Computed values

Lu2O2S (space group P-3m1) by r2SCAN+rVV10 -> volume per atom 15.3 Å³/atom
kesterite Ag₂ZnGeS₄ by HSE06 -> volume per atom 21.8 Å³/atom
tetragonal ThFeAsN (space group P4/nmm, tetragonal) by r2SCAN -> volume per atom 18.1 Å³/atom
Au3Mg (space group I4/mmm), -1% uniaxial strain along [001] by MACE-MPA-0 (machine-learned potential) -> volume per atom 17.8 Å³/atom; vs measured: unstrained Au3Mg (Cmcm): volume 16.92 Å³/atom (diffraction)
hexagonal Ni₅CuGe₃ (space group P6₃/mcm, hexagonal) by r2SCAN -> volume per atom 11.7 Å³/atom
orthorhombic K₄Nb₂OS₁₀ (space group Pca2₁, orthorhombic) by r2SCAN+rVV10 -> volume per atom 24.5 Å³/atom
orthorhombic Ba₂Mn₄PbGe₃ (space group Amm2, orthorhombic) by PBEsol -> volume per atom 21.2 Å³/atom
tetragonal Sc₅NbZn₄ (space group P4/mmm, tetragonal) by r2SCAN -> volume per atom 18.9 Å³/atom
Sc3RhNi2 (space group P4/mmm) by r2SCAN -> volume per atom 15.9 Å³/atom
rhombohedral InAl₃As₂Sb₂ (space group R3m, rhombohedral) by HSE06 -> volume per atom 27.5 Å³/atom
monoclinic Cs₃Co₂F₉ (space group C2/c, monoclinic) by r2SCAN+U -> volume per atom 18.0 Å³/atom
Hf2Mn3Ir (space group R-3m), -1% biaxial strain in the (11-20) plane by SevenNet-0 (machine-learned potential) (remark: not the ground state; doubtful: it relaxed to a cell whose proportions differ from the given one's by over 8%) -> volume per atom 14.6 Å³/atom
CuAl3P2S2 (space group P-4m2) by r2SCAN -> volume per atom 19.4 Å³/atom
hexagonal TiBeGe (space group P6₃/mmc, hexagonal) by r2SCAN -> volume per atom 13.3 Å³/atom
orthorhombic FrTl₂F₇ (space group Cmmm, orthorhombic) by r2SCAN -> volume per atom 17.7 Å³/atom
monoclinic Sr₃CeTh₂As₆ (space group C2/m, monoclinic) by r2SCAN+rVV10 -> volume per atom 29.0 Å³/atom